Calculated properties

At the r2SCAN meta-GGA level, Sc4Ga5Si2 (P2/m) shows a Re εr at 633 nm wavelength of 2.1 and an optical dielectric constant (imaginary part, 633 nm) of 21.
At the r2SCAN meta-GGA level, PuB12 (Fm-3m) shows an energy above hull (E_hull) of 0.0 meV atom⁻¹, a cohesive energy per atom of 6.24 eV per atom, a calculated density of 5.94 g/cm3 and a formation energy E_f calculated with spin–orbit coupling (SOC) of -0.280 eV per atom. Experimentally, PuB12 (Fm-3m) has a density of 5.842 g/cm³ (fcc).
According to HSE06 + spin-orbit coupling, electrons in Ca3In2P4 (Pnnm) has a maximum S²σ/τ at 300 K of 9.2 ×10¹⁰ W/(m K² s), a maximum S²σ/τ at 600 K of 21 ×10¹⁰ W/(m K² s) and a maximum S²σ/τ at 900 K of 33 ×10¹⁰ W/(m K² s).
According to r2SCAN meta-GGA, orthorhombic SrSbF5 (Pbcm, #57) (calculated at 300 K) has a lattice thermal conductivity of 0.96 W m-1 K-1, a phonon thermal conductivity of the isotopically pure crystal of 0.96 W m-1 K-1, a lattice thermal conductivity at a grain size of 100 nm of 0.91 W m-1 K-1, a lattice thermal diffusivity αL of 0.41 mm²/s, an isochoric heat capacity Cv of 2.36 MJ/(m³ K) and a heat-capacity-weighted anharmonic linewidth-to-frequency ratio in percent of 7.7.
At the r2SCAN meta-GGA level, monoclinic Ba2EuNpO6 (P2_1/c, #14) shows a Eu spin moment magnitude (with SOC) of 6.24 Bohr magnetons, a Np spin moment magnitude (with SOC) of 1.27 Bohr magnetons and a total spin moment M_spin with spin–orbit coupling (SOC) of 5.05 μB per formula unit.
At the r2SCAN meta-GGA level, the neutral hydrogen interstitial in rhombohedral CdZn6S7 (R3m, #160) (supercell of 42 atoms) (remark: doubtful: the moment doesn't fit the electron count, so bands are partly filled on this k-mesh) shows a total magnetic moment per cell of 0.875 Bohr magnetons and a largest local spin magnetic moment μ_spin of 0.162 Bohr magnetons.
According to r²SCAN+rVV10 with HSE06 band edges, the cubic GaAs (111)A/rhombohedral MgAl2Se4 (0001) heterojunction, coincidence cell 2 has a valence band lineup (GaAs measured from MgAl2Se4) of 1.52 eV and a conduction band lineup (GaAs measured from MgAl2Se4) of 0.872 eV.
At the r²SCAN+rVV10 level, amorphous Se-Te-Ge (33 at.% Te and 17 at.% Ge, balance Se) (remark: a learned potential made the glass) shows a mass density (ρ) of 4.792 g/cm3, an E-modulus of 17.0 GPa, a mean coordination number ⟨r⟩ of 2.41, an average nearest-neighbor bond length of 2.509 Å and an energy of formation ΔEf of -0.0512 eV per atom.
According to r2SCAN meta-GGA, trigonal La9Sn3C2 (P-3m1, #164) has an electron population outside the atomic regions per formula unit of 0.02.
At the r2SCAN meta-GGA level, tetragonal Pt9CuSb2 (P4/mmm, #123) shows a Re εr at 633 nm wavelength of 0.50 and an optical dielectric constant (imaginary part, 633 nm) of 39.
According to r²SCAN+rVV10, the (11-2) surface of La6Ge2Te3Se (C2/m) (ending in La6Ge2Te3Se over La6Ge2Te3Se) has a surface energy per unit area of 0.70 J/m².
At the DFT (PBEsol) level, spinel MgV2O4 (remark: not the ground state) shows an atomic volume of 10.4 Å³/atom. Experiment gives it a volume of 10.66 Å³/atom (diffraction).
At the PBEsol + spin-orbit coupling level, tetragonal In4Sb3Se (I-42m, #121) shows a total e–ph coupling constant of 0.38, a partial λ of the lowest three phonon branches relative to λ_tot of 36 %, a Tc of 0.00 K, an anisotropic superconducting transition temperature of 0.00 K, an electronic heat capacity coefficient renormalised by electron-phonon coupling of 6.8 mJ/(K² mol of formula units) and a total density of states at EF (spin up + spin down) of 0.26 per eV per atom.
At the r2SCAN meta-GGA level, monoclinic Sr2Au2Zn (C2/m, #12) shows an average Sr Bader charge of 1.36 e, an average Au Bader charge of -1.34 e and an average Zn Bader charge of -0.04 e.
According to HSE06 hybrid DFT, orthorhombic ordered TiSi0.5Ge0.5 (Amm2, #38) has an average DOS within approximately ±0.2 eV of the Fermi level of 0.280 states/eV per atom and a mean Fermi velocity ⟨vF⟩ of 3.419 10⁵ m/s.
According to rMS-RPBEl, NbNi2 (Immm) has an average DOS within approximately ±0.4 eV of the Fermi level of 0.740 states/eV per atom.